Calculated properties

Calculations on NiTaO4 (P2) with r²SCAN yield a formation energy of -2.18 eV per atom.
With r²SCAN, we obtain for La5NiPb3 (#193) a density of 7.88 g/cm³, an energy above competing phases of 42 meV/atom, a cohesive energy of 4.32 eV/atom and a states at Fermi level of 0.78 per eV per atom.
Calculations on TeCl (#166) with r2SCAN+D4 yield a volume of 29.4 Å³ per atom.
With r²SCAN, we obtain for La4BC5 (#10) a density of 6.08 g/cm³, a cohesive energy of 6.35 eV/atom and a states at Fermi level of 0.35 per eV per atom.
With r²SCAN, we obtain for GeSiO4 (#65) a computed band gap of 4.06 eV.
In the lab, NaAlGe (P4/nmm) shows a resistivity of 300 μΩ cm (anti-PbFCl type, tetragonal, single crystal, in the basal plane, 300 K, four-terminal resistivity). Calculations on NaAlGe (#129) with GGA-PBEsol (remark: doubtful) yield a phonon-limited resistivity at 300 K of 122.8 μΩ cm.
In experiments on CuO (C2/c), the formation enthalpy is -37.1 kcal/mol (298 K). Calculations on CuO (#139) with r²SCAN yield a formation energy of -0.65 eV per atom.
With GW (G0W0@r2SCAN), we obtain for RbTlBr3 (C2/m) (start: r²SCAN) a computed band gap of 3.60 eV.
Calculations on BaAg2Te2 (Pnma) (temperature: 600) with self-consistent phonons (a learned potential corrected by r2SCAN, on DFT's structure as the potential relaxed it when warm) yield an anharmonicity σ, without zero-point motion, at 600 K by SCPH in a potential corrected to r2SCAN of 0.50.
In experiments on UIrGe (orthorhombic TiNiSi-type, antiferromagnetic, Pnma), the ordered moment is 0.36 μB (for U, neutron diffraction). With r²SCAN, we obtain for UIrGe (#189) a largest atomic moment of 2.04 μB, a magnetisation of 0.45 T, a size of the spin polarisation at Fermi level of 76 % and a lead of parallel spins over the best other order of 15 meV per magnetic atom.
Calculations on beryllium-doped GaAs with a dopant concentration of 10^18.5 cm⁻³, grown at 600 °C and anion share 0.5 with HSE (33% exact exchange) defect and phase energies with PBEsol corrections in mass action yield a supersaturation of -0.368 eV.
Calculations on TiRhCuAl (P4mm) with GGA-PBE yield a density of states within about 0.2 eV of the Fermi level of 0.780 states/eV per atom and a mean Fermi velocity of 3.070 10⁵ m/s.